Q: What does r2SCAN give for Ni12Sn3Sb2 (space group I4mm) (remark: the magnetic order is undecided)?
A: The total magnetic moment per atom is 0.00 μB/atom.

Task: estimate the SevenNet-0 (machine-learned potential) result for Li3Ga2 (space group R-3m).
Answer: formation energy from the elements -0.32 eV/atom

Task: estimate the PET-OMAD-S (machine-learned potential) result for WCu (space group P4/nmm).
Answer: bulk modulus K 215 GPa

Task: estimate the r2SCAN+rVV10 result for AgSbI4 (space group P2/m).
Answer: effective mass of electrons 0.37 m0

Task: estimate the r2SCAN+rVV10 result for indium(I) sulfide (In2S) (space group P-3m1).
Answer: calculated band gap Eg 0.00 eV

Q: What does r2SCAN+rVV10 give for NaBa2TlPo4 (space group I-42m)?
A: The lowest optical phonon frequency is 36 cm⁻¹ and the ω_max(Γ) with LO–TO splitting is 144 cm⁻¹.

Task: estimate the WC result for AlB2-type yttrium diboride (-0.75% biaxial strain in the (10-10) plane).
Answer: average volume per atom 11.7 A^3/atom
In the lab, unstrained YB2 (P6/mmm) shows a volume of 11.98 Å³/atom (diffraction).

Task: estimate the r2SCAN result for NaMgAs (space group P4/nmm).
Answer: density ρ 2.98 g cm⁻³, energy relative to competing phases -97 meV atom⁻¹ and cohesive energy (E_coh) 2.68 eV/atom

Task: estimate the HSE06@PBE result for Rb3Ge3Br2ClI6 (space group Cm) (+0.75% biaxial strain in the (001) plane).
Answer: calculated lowest direct band-gap energy E_dir 0.938 eV

Task: estimate the PBE+D3(BJ) result for a two-dimensional structure of YInCl2 (two layers, turned 180°, Cl over In).
Answer: a 3.613 Å, mean distance to the closest neighbouring atom 2.744 Å, vertical distance between the top and bottom atoms 15.06 Å and center-to-center interlayer distance 9.028 Å

Task: estimate the r2SCAN result for Nb2Pd (space group Fmmm).
Answer: formation energy from the elements -0.24 eV/atom

Task: estimate the PBE+D3(BJ) result for a two-dimensional structure of 2H-tin disulfide (3 layers).
Answer: cleaving energy 0.34 J/m2